{"compound": "Nb2O5", "space_group": "Pbam, no. 55", "method": "DFT-LDA", "calculated minimum direct band gap [eV]": 2.579, "experimental value": "Nb2O5 (orthorhombic, Pbam): band gap 3.5 eV"}
{"compound": "CdSiN2", "space_group": "I-42d", "system": "+1.2% biaxial strain in the (001) plane", "method": "HSE06 hybrid DFT", "calculated minimum direct band gap [eV]": 3.559, "E(ε) − E(0) [meV atom⁻¹]": 2.272, "average of the two in-plane principal stresses (tension taken as positive) [GPa]": 2.563}
{"compound": "SrO2", "space_group": "Pa-3, no. 205", "method": "HSE12s", "calculated minimum direct band gap [eV]": 5.618}
{"compound": "Ti3Pt3Ge2Si", "space_group": "Imm2, no. 44", "system": "+0.8% (001) biaxial strain", "method": "SCAN", "calculated minimum direct band gap [eV]": 1.305}
{"compound": "Sr2Nb2O7", "space_group": "C2/m, no. 12", "method": "CAM-B3LYP", "calculated minimum direct band gap [eV]": 9.048, "experimental value": "Sr2Nb2O7 (layered perovskite, Cmc21): band gap 3.9 eV"}
{"compound": "Hg2GeTe4", "space_group": "I-42m, no. 121", "method": "HSE06 hybrid DFT", "calculated minimum direct band gap [eV]": 1.172, "experimental value": "Hg2GeTe4 (I-4): band gap 0.4 eV (polycrystal, Goldsmid-Sharp estimate from the measured Seebeck maximum)"}
{"compound": "InAl5P2As4", "space_group": "P3m1, no. 156", "system": "at a pressure of 1 GPa", "method": "DFT (PBEsol)", "calculated minimum direct band gap [eV]": 1.187}
{"compound": "Hf3N4", "space_group": "C2/m, no. 12", "system": "-2.25% (001) biaxial strain", "method": "HSE06 hybrid DFT", "calculated minimum direct band gap [eV]": 1.833, "experimental value": "unstrained Hf3N4 (I-43d): band gap 1.8 eV (at an unstated temperature, by x-ray absorption and emission)"}
{"compound": "MgSnN2", "space_group": "I4_1/amd, no. 141", "method": "DD-r2SCANH", "calculated minimum direct band gap [eV]": 3.397, "experimental value": "MgSnN2 (alloy, Fm-3m): band gap 2.3 eV"}
{"compound": "RbLiWO4", "space_group": "P6_3, no. 173", "method": "B1WC", "calculated minimum direct band gap [eV]": 6.324}
{"compound": "K2AgAuS2", "space_group": "C2/m, no. 12", "system": "(010) face, 9.5-Å-thick slab", "method": "HISS", "calculated minimum direct band gap [eV]": 3.389}
{"compound": "LiS", "space_group": "P6_3/mmc, no. 194", "system": "+4.5% (0001) biaxial strain", "method": "MN15", "calculated minimum direct band gap [eV]": 4.697}